Simulation summary

When β-trilithium phosphate is calculated with r²SCAN, the calculated minimum direct band gap is 6.91 eV. Experimentally, Li3PO4 (Pnma) has an optical gap of 8.37 eV (single crystal, 78 K, optical absorption edge at K = 100 cm-1). When ZnMgCd2S2Se2 (P3m1, no. 156) ((3+3) SL) is calculated with PBEsol, the density ρ is 4.548 g/cm³, the average distance from each atom to its closest neighbor is 2.450 angstrom, the cell parameter a is 4.106 angstrom, the lattice constant c is 40.25 angstrom, the average distance d_avg from Zn to the 4 nearest atoms is 2.447 angstrom and the average distance d_avg from Mg to the 4 nearest atoms is 2.512 angstrom. When Sn6C5Ge (P3m1) is calculated with SevenNet-0 (machine-learned potential), the Voigt–Reuss–Hill shear modulus is 44.71 GPa, the isotropic Young's modulus in the Voigt–Reuss–Hill (VRH) scheme is 118.8 GPa, the elastic constant C11 is 207.7 GPa, the elastic constant C12 is 92.40 GPa, the elastic constant C13 is 77.52 GPa and the elastic constant C33 is 150.2 GPa. We ran r²SCAN on NbPSe (Immm, no. 71) and found that its calculated band gap E_g is 0.00 eV. When Mg4Li5SiAs3 (P-43m, no. 215) is calculated with r²SCAN, the formation energy from the elements is -0.66 eV/atom. When Zn2IrLi (Fm-3m, no. 225) is calculated with r²SCAN, the magnetization M is 0.00 μ_B/atom. When CaRb2SiO4 (I-4, no. 82) is calculated with LDA, the magnetization M is 0.00 μ_B/atom. We ran PBEsol on a (11-20)-oriented surface of HfSiC2 (R3m, no. 160) (film 5.0 angstroms in thickness) and found that its surface IP is 3.73 eV. We ran r²SCAN on palladium phosphide sulfide (PdPS) (P2_1/c, no. 14) (remark: without LO-TO splitting) and found that its top zone-centre optical mode is 478 cm-1. We ran r²SCAN on ZrLi8O6 (R-3, no. 148) and found that its density ρ is 3.04 g/cm³, its decomposition energy (negative if stable) is -2 meV atom⁻¹ and its cohesive energy is 4.74 eV/atom. In experiments on it, the density is 2.99 g/cm³. We ran r²SCAN on TaAu3Te4 (P-43m, no. 215) and found that its ε_∞ (r2SCAN) is 9.66. We ran r²SCAN+rVV10 on AgCoCl2 (P-3m1) and found that its mean atomic volume is 18.2 Å³ per atom. We ran r²SCAN on Cu2PdH2 (I4/mmm, no. 139) and found that its mean atomic volume is 8.9 Å³ per atom. We ran PBE on ThSbAs (P4/nmm, no. 129) and found that its magnetization M is 0.00 μ_B/atom. When HfEuN2 (R-3m, no. 166) is calculated with r²SCAN, the density ρ is 10.91 g/cm³, the cohesive energy is 6.29 eV/atom and the DOS at the Fermi level is 0.56 per eV per atom. When VCuCs2S4 (Fddd, no. 70) (compare: mixture) is calculated with LDA, the volume in the local-density approximation is 26.50 Å³ per atom and the formation energy in the local density approximation is -1.115 eV/atom. We ran r²SCAN+rVV10 on BaSiAs2 (I-42d) and found that its density ρ is 4.90 g/cm³, its decomposition energy (negative if stable) is 23 meV atom⁻¹ and its cohesive energy is 4.09 eV/atom. We ran r²SCAN+U on V4MgO5 (I4/m, no. 87) and found that its magnetization M is 0.00 μ_B/atom. When Ni2LiP2 (I4/mmm, no. 139) is calculated with r²SCAN, the magnetization M is 0.00 μ_B/atom. When α-LiAlO2 (R-3m) (+0.8% biaxial strain in the (11-20) plane) is calculated with PBE, the strain energy per atom is 1.080 meV atom⁻¹ and the mean in-plane stress (negative in compression) is 2.577 GPa. We ran r²SCAN on ditantalum hydride (Ta2H) (C2/m, no. 12) and found that its density ρ is 15.84 g/cm³, its decomposition energy (negative if stable) is 69 meV atom⁻¹, its cohesive energy is 6.20 eV/atom and its DOS at the Fermi level is 0.49 per eV per atom. When δ-tungsten carbide is calculated with PBEsol, the ρ_el-ph (T = 300 K, lowest-resistivity direction) is 10.95 μΩ·cm, the ratio of the largest to the smallest principal resistivity is 1.02 and the electrical resistivity of a square nanowire 8 nm wide at 300 K is 32.9 μΩ·cm. We ran r²SCAN on a (1 1 0)-oriented surface of zinc-blende gallium(III) phosphide (film 5.8 angstroms in thickness) and found that its calculated smallest valence-to-conduction band gap at the same k-point is 1.127 eV. When bulk GaP (F-43m) is measured, the smallest direct gap is 2.78 eV (298 K, at zone centre). When CuTi2H2 (I4/mmm, no. 139) is calculated with r²SCAN+D3, the mean atomic volume is 9.8 Å³ per atom.